DFT results

According to PBEsol, zinc-blende Si0.5Ge0.5 has an isotropically averaged linear thermal expansion coefficient (TEC) at 300 K of 4.349 ×10⁻⁶ K⁻¹, a Grüneisen γ(300 K) of 0.628, a constant-pressure heat capacity at 300 K of 21.61 J/(mol K) and a S_298.15 of 25.57 J/(mol K). According to a learned potential, harmonic, on a structure that the potential relaxed and DFT didn't, monoclinic BaCd2I6 in P2/c, No. 13 has an upper-to-lower edge frequency ratio of the lowest phonon band gap (machine-learning potential, 1 if no gap) of 1.2, a zero-point energy from a machine-learned potential of 14.5 meV per atom and a MLIP vibrational entropy S_vib at 298 K of 488.7 J/(mol K). According to PBEsol, harmonic, ScAlCO in R-3m has a PBEsol first phonon gap edge ratio (upper/lower, 1 if gapless) of 1, an E_ZPE from PBEsol phonons of 76.2 meV per atom and a S_vib (298 K, PBEsol) of 59.6 J/(mol K). As measured, MgS (Fm-3m) has a linear thermal expansion coefficient of 14.6 10⁻⁶/K (cubic), a heat capacity of 45.6 J/(mol K) (298.15 K, evaluated compilation) and a standard entropy of 50.3 J/(mol K) (niningerite, 298.15 K). At the PBEsol level, B1 magnesium sulfide (MgS) shows an isotropically averaged linear thermal expansion coefficient (TEC) at 300 K of 14.96 ×10⁻⁶ K⁻¹, a Grüneisen γ(300 K) of 1.650, a constant-pressure heat capacity at 300 K of 46.00 J/(mol K) and a S_298.15 of 50.52 J/(mol K). According to PBEsol, hexagonal AuInO2 in P63/mmc, No. 194 has a S_298.15 of 108.68 J/(mol K). According to PBEsol, chalcopyrite CuGaTe2 in I-42d has a constant-pressure heat capacity at 300 K of 96.48 J/(mol K) and a S_298.15 of 161.04 J/(mol K). At the PBEsol, quasi-harmonic to first order, at constant pressure level, alpha-lithium gallate (LiGaO2) shows a PBEsol specific heat at constant pressure at 300 K of 79.6 J/(mol K). According to PBEsol+DMFT at 600 K, tetragonal La2TiO4 in I4/mmm, No. 139 (double counting: following, kelvin: 600) has a magnetic-ion character at the poorer band edge in DMFT, set to 0 if gapless or if a wide band determines the gap of 0.0 % and an electronic heat capacity coefficient by DMFT of 21.7 mJ/(mol K²). Measurements on Hf (P63/mmc) find a linear thermal expansion coefficient of 5.9 10⁻⁶/K (polycrystal, 298 K, CRC Handbook value) and a Grüneisen parameter of 0.98. Measurements on Hf (phase not stated) find a heat capacity of 6.15 cal/(mol K) (298.15 K, contains 2.8% Zr, drop calorimetry). Measurements on Hf (α hexagonal) find a standard entropy of 43.6 J/(mol K). According to PET-OMAD-S (machine-learned potential), face-centered cubic hafnium (Hf) has an isotropically averaged linear thermal expansion coefficient (TEC) at 300 K of 2.336 ×10⁻⁶ K⁻¹, a Grüneisen γ(300 K) of 0.408, a constant-pressure heat capacity at 300 K of 24.67 J/(mol K) and a S_298.15 of 51.16 J/(mol K). At the PBEsol level, NbIr in P4/mmm shows a lowest ω_opt(Γ) (< 0 if imaginary) of 150.9 cm-1, an isotropically averaged linear thermal expansion coefficient (TEC) at 300 K of 7.060 ×10⁻⁶ K⁻¹, an α⊥c(300 K) of 7.338 ×10⁻⁶ K⁻¹, a c-axis coefficient of thermal expansion (CTE) at 300 K of 6.503 ×10⁻⁶ K⁻¹, a Grüneisen γ(300 K) of 2.303 and a constant-pressure heat capacity at 300 K of 49.54 J/(mol K). Experimentally, Os (P63/mmc) has a linear thermal expansion coefficient of 4.57 10⁻⁶/K (hcp), a linear thermal expansion coefficient of 4.9 10⁻⁶/K (hcp, in the basal plane), a linear thermal expansion coefficient of 5.8 10⁻⁶/K (hcp, along c, 323 K), a Grüneisen parameter of 2.1 (295 K, Grüneisen's first rule) and a heat capacity of 24.7 J/(mol K) (hcp, 273 K). At the PBEsol level, hexagonal Os (osmium) in P63/mmc, No. 194 shows a lowest ω_opt(Γ) (< 0 if imaginary) of 165.4 cm-1, an isotropically averaged linear thermal expansion coefficient (TEC) at 300 K of 4.707 ×10⁻⁶ K⁻¹, an α⊥c(300 K) of 4.195 ×10⁻⁶ K⁻¹, a c-axis coefficient of thermal expansion (CTE) at 300 K of 5.730 ×10⁻⁶ K⁻¹, a Grüneisen γ(300 K) of 2.186 and a constant-pressure heat capacity at 300 K of 24.24 J/(mol K). According to PET-OMAD-S (machine-learned potential), Zr4CN3 in Pm-3m has an isotropically averaged linear thermal expansion coefficient (TEC) at 300 K of 6.400 ×10⁻⁶ K⁻¹, a Grüneisen γ(300 K) of 1.661, a constant-pressure heat capacity at 300 K of 156.40 J/(mol K) and a S_298.15 of 145.76 J/(mol K). At the PET-MAD, harmonic, at constant volume, on a structure that the potential relaxed and DFT didn't level, YNi4B in P6/mmm shows a MLIP harmonic CV(298 K) of 130.8 J/(mol K). Experimentally, KMgF3 (Pm-3m) has a Grüneisen parameter of 1.6. According to PBE, perovskite potassium magnesium fluoride (KMgF3) has a lowest ω_opt(Γ) (< 0 if imaginary) of 139.8 cm-1, an isotropically averaged linear thermal expansion coefficient (TEC) at 300 K of 19.63 ×10⁻⁶ K⁻¹, a Grüneisen γ(300 K) of 1.441, a constant-pressure heat capacity at 300 K of 112.00 J/(mol K) and a S_298.15 of 127.50 J/(mol K). According to PBEsol, quasi-harmonic to first order, at constant pressure, Li3Pd4In4 in Pm has a PBEsol specific heat at constant pressure at 300 K of 265 J/(mol K). When LiCoO2 (R-3m) at ambient pressure is measured, the linear thermal expansion coefficient is 13 10⁻⁶/K (polycrystal, 95% dense, 323 to 673 K, dilatometry), the heat capacity is 71.56 J/(mol K) (298.15 K, adiabatic calorimetry) and the standard entropy is 52.44 J/(mol K) (298.15 K, adiabatic calorimetry). According to PBEsol, layered lithium cobalt oxide (LiCoO2) in R-3m, No. 166 (at a pressure of 15 GPa) has a lowest ω_opt(Γ) (< 0 if imaginary) of 331.2 cm-1, an isotropically averaged linear thermal expansion coefficient (TEC) at 300 K of 7.118 ×10⁻⁶ K⁻¹, a Grüneisen γ(300 K) of 1.226, a constant-pressure heat capacity at 300 K of 67.60 J/(mol K) and a S_298.15 of 45.40 J/(mol K).